C7H4ONBr (space group P21) by r2SCAN+rVV10 → absolute value of eQV_zz/h at the nitrogen nucleus 6.14 MHz, highest pure quadrupole resonance frequency of nitrogen 5.34 MHz, principal component of the electric field gradient at the bromine site 74.7 ×10²¹ V/m², ηQ(Br) 0.05, absolute value of eQV_zz/h at the bromine nucleus 557 MHz, highest pure quadrupole resonance frequency of bromine 279 MHz
monoclinic Mg₂TeO₅ (space group No. 15), p-type conduction by r2SCAN with spin–orbit coupling → maximum power factor divided by relaxation time at 300 K 11 ×10¹⁰ W/(m K² s), maximum power factor divided by relaxation time at 600 K 19 ×10¹⁰ W/(m K² s), maximum power factor divided by relaxation time at 900 K 22 ×10¹⁰ W/(m K² s)
orthorhombic Ba₂MgSbAs (space group No. 36) by r2SCAN+rVV10 → electron effective mass along [100] 0.21 m_0, conduction-band effective mass along c 0.66 m_0, electron m* (∥ b) 0.85 m_0
triclinic Mg(AsF₆)₂ (magnesium hexafluoroarsenate) (space group No. 2) by r2SCAN+rVV10 → electron effective mass m* along a direction tilted 7° from the reciprocal axis b* 0.84 m_0, me* at 8° from a 0.97 m_0, effective mass of electrons at an angle of 10° to the crystallographic c axis 1.0 m_0
monoclinic intermetallic Pd₃Zn₁₀ (space group No. 8) by DFT (r2SCAN) → width of the hyperbolic energy window 0.00 eV, C*ab 1, L* value 83, a* (+ red, − green) 1, CIELAB yellow-blue coordinate b* 0.0, smallest eigenvalue of the plasma frequency tensor 4.66 eV
non-crystalline Sb-Te-Se (29 at.% Te and 22 at.% Se, balance Sb) by r2SCAN+rVV10 (remark: a learned potential made the glass) → harmonic specific heat at 100 K 0.180 J/g·K, harmonic specific heat at 150 K 0.199 J/g·K, harmonic specific heat at 200 K 0.207 J/g·K, harmonic specific heat at 250 K 0.211 J/g·K, harmonic specific heat at 300 K 0.213 J/g·K, harmonic specific heat at 400 K 0.216 J/g·K
triclinic C₁₄H₈Cl₂N₂O₄ (space group No. 2) by r2SCAN+rVV10 → energy separation between the two highest valence bands 0.03 eV
monoclinic H₈Fe₃P₂O₁₂ (space group No. 14) by r2SCAN+rVV10 → average volume per atom 8.8 A^3/atom [experiment: volume 8.92 Å³/atom (4 K, diffraction)]
monoclinic CaGeCl₄ (space group No. 12) by DFT (LDA) → average volume per atom 24.6 A^3/atom
monoclinic Ga₄SiO₈ (space group No. 12), Siᵢ defect by r2SCAN with HSE06 band edges → number of unpaired electrons (q = +4) 0.00, number of unpaired electrons (q = +2) 0.00, number of unpaired electrons (q = +1) 1, number of unpaired electrons (q = 0) 0.00, number of unpaired electrons (q = -1) 1
orthorhombic intermetallic Ta₃RuRh₂ (space group No. 74) by DFT (r2SCAN) → N_5d(EF) of Ta in states/(eV·Ta atom) 0.98, N_4d(EF) of Ru in states/(eV·Ru atom) 0.55, N_4d(EF) of Rh in states/(eV·Rh atom) 0.50
As2Se3 (space group P-1), F on Se's site, site 2i at 0.32 0.78 0.89 by DD-RSH-CAM → (-1/+1) charge transition level above the VBM 1.04 eV, (-1/+1) charge transition level below the CBM 1.10 eV
monoclinic Mg(ClO₄)₂·2H₂O (2 0 -1) (space group No. 12), outermost layer 2 H, subsurface O, from the bulk band edges by r2SCAN+rVV10 → CBM depth below vacuum 1.71 eV
rhombohedral barium lanthanum yttrium sulfide (Ba₃LaYS₆) (space group No. 167), T = 300 K by r2SCAN+rVV10 → heat-carrier mean free path (median) 27 nm, median group velocity vg of the heat carriers 2.4 km s⁻¹, median lifetime of the phonons responsible for heat conduction 10 ps
monoclinic Zr₄NS₅ (space group No. 12) by DFT (r2SCAN) → unscreened Drude plasma frequency ħω_p 2.53 eV, minimum principal-axis bare plasma energy ħω_p,min 1.28 eV, lowest bulk plasmon energy 1.24 eV, transparency window width above the plasmon energy 0.09 eV, αs (opaque sample) 57 %, visible light transmittance of a 10 nm film 35 %
orthorhombic cerium actinium sulfide (CeAcS₃) (space group No. 62) by r2SCAN+rVV10 → nearest-neighbour Ce–S distance 2.87 Å, nearest-neighbour Ac–S distance 2.96 Å